Laboratory data

## Be2C (Fm-3m, 12 atoms per cell, diffraction)
Lab-measured results
conventional cell volume: 81.18 Å³

## Cs2HgPdCl6 (I4/mmm, Z = 2, diffraction)
Lab-measured results
conventional cell volume: 600.6 Å³

## Ge2As2Te5 (trigonal, P-3m1, Z = 1)
Lab-measured results
conventional cell volume: 245.7 Å³

## Li2Te (antifluorite, Fm-3m, 12 atoms per cell)
Lab-measured results
conventional cell volume: 276.8 Å³

## KCa2Nb3O10 (P21/m, 64 atoms per cell, diffraction)
Lab-measured results
conventional cell volume: 886.2 Å³

## Te2Mo (P63/mmc, 6 atoms per cell, diffraction)
Lab-measured results
conventional cell volume: 149.8 Å³

## UIr3 (Pm-3m, Z = 1, diffraction)
Lab-measured results
conventional cell volume: 65.11 Å³

## K4(UO2)(PO4)2 (P42/nmc, 34 atoms per cell)
Lab-measured results
conventional cell volume: 578.9 Å³

## LiInSn (MgAgAs type, F-43m, Z = 4)
Lab-measured results
conventional cell volume: 297.5 Å³

## C10H10BrNS (P-1, Z = 2, 153 K, diffraction)
Lab-measured results
conventional cell volume: 507.7 Å³

## KH2AsO4 (tetragonal, I-42d, Z = 4, 95 K, at the ferroelectric transition)
Lab-measured results
conventional cell volume: 410.5 Å³

## BeI2 (I41/acd, Z = 32, diffraction)
Lab-measured results
conventional cell volume: 3169 Å³